Simulation summary

PBEsol run on orthorhombic IrRuO4 [Cmmm], [010] axis strained uniaxially by +2% finished: atomic volume = 11 Å³ per atom
PBEsol run on orthorhombic Zn5MgS6 [C222] finished: atomic volume = 20 Å³ per atom
r²SCAN+U run on Rb2Cu2NiF6 [C2/m] finished: atomic volume = 16 Å³ per atom
r2SCAN run on tetragonal TlK3F4 [I4/mmm] finished: atomic volume = 20 Å³ per atom
r2SCAN run on α-LiAlO2 [R-3m] finished: atomic volume = 8 Å³ per atom [measured: LiAlO2 (P41212): volume 10.52 Å³/atom (diffraction)]
r2SCAN run on hexagonal CuSrOSe [P6_3mc] finished: atomic volume = 20 Å³ per atom
r2SCAN run on tetragonal Pd3Sc2La [P4/mmm] finished: atomic volume = 20 Å³ per atom
PET-OMAD-S (machine-learned potential) run on CaZn2As2 [P-3m1], -1% biaxial strain in the (0001) plane finished: atomic volume = 20 Å³ per atom [measured: unstrained CaZn2As2 (P-3m1): volume 21.03 Å³/atom (diffraction)]
r2SCAN run on NbV2Fe3 [P4/mmm] finished: atomic volume = 13 Å³ per atom
r²SCAN+rVV10 run on BaAgTeSe3 [P21/m] finished: atomic volume = 28 Å³ per atom
r2SCAN run on monoclinic Ge10SiC [Cm], pressurized to 2 GPa finished: atomic volume = 20 Å³ per atom
r2SCAN run on cubic NbHf3C4 [Pm-3m] finished: atomic volume = 12 Å³ per atom
r2SCAN run on monoclinic SnGaCa2N3 [P2_1/m] finished: atomic volume = 16 Å³ per atom
r2SCAN run on sphalerite-type CdSe finished: atomic volume = 29 Å³ per atom [measured: CdSe (P63mc): volume 28.05 Å³/atom (diffraction)]
PET-OMat-S (machine-learned potential) run on BC8 Si, +1% isotropic strain within the (110) plane finished: atomic volume = 19 Å³ per atom [measured: unstrained Si (Ia-3): volume 18.26 Å³/atom (diffraction)]
r²SCAN+D3(BJ)-ATM run on orthorhombic Mo2P3 [Amm2] finished: atomic volume = 15 Å³ per atom
rVV10 run on Ga2Te5 [C2/m] finished: atomic volume = 33 Å³ per atom
HSE06 run on monoclinic Al6TeO12 [C2/m] finished: atomic volume = 10 Å³ per atom
r2SCAN run on cubic Fe2Y2O7 [Fd-3m] finished: atomic volume = 11 Å³ per atom
vdW-DF2 run on SrAgPb [P-62m] finished: atomic volume = 32 Å³ per atom
PET-OMat-S (machine-learned potential) run on Ag2CuSn9 [C2/m] finished: atomic volume = 25 Å³ per atom
SevenNet-l3i5 (machine-learned potential) run on TaIrGe [F-43m], +1.6% biaxial strain in the (110) plane finished: atomic volume = 18 Å³ per atom
r²SCAN+rVV10 run on Bi2S [P-3m1] finished: atomic volume = 30 Å³ per atom
SCAN run on Ba2SnTiO6 [P4/mmm], started as P4/mmm finished: atomic volume = 13 Å³ per atom